Computed values

When SrPtO3 in Cmcm, orthorhombic is calculated with GGA-PBEsol, the volume is 12 Å³ per atom. When ZrNb2Sb in Cmcm, orthorhombic is calculated with r²SCAN, the volume is 20 Å³ per atom. When Ti4CoNi in P4/mcc, tetragonal is calculated with r²SCAN, the volume is 15 Å³ per atom. We ran PET-MAD-S 1.6 (machine-learned potential) on ZrWSn2Se6S2 in C2/m and found that its volume is 26 Å³ per atom. We ran r²SCAN on Ba3Ag2In4 in C2/m and found that its volume is 32 Å³ per atom. When CaMg14Cu in Amm2 is calculated with r²SCAN, the volume is 23 Å³ per atom. When W2RuAl in Cmmm, orthorhombic is calculated with SOGGA11, the volume is 15 Å³ per atom. We ran GGA-PBEsol on SrSc2HfO6 in P-3m1, trigonal and found that its volume is 13 Å³ per atom. When Li7Ni5O12 in C2 is calculated with r²SCAN+U, the volume is 8 Å³ per atom. We ran r²SCAN on CuZrF6 in C2/m and found that its volume is 16 Å³ per atom. Experiment gives SrSn2As2 (R-3m) a volume of 27.27 Å³/atom (diffraction). When SrSn2As2 in R-3m, rhombohedral is calculated with r²SCAN+rVV10, the volume is 28 Å³ per atom. We ran HSE06 on ordered Al0.25In0.75P0.5As0.25Sb0.25 in P1, triclinic and found that its volume is 27 Å³ per atom.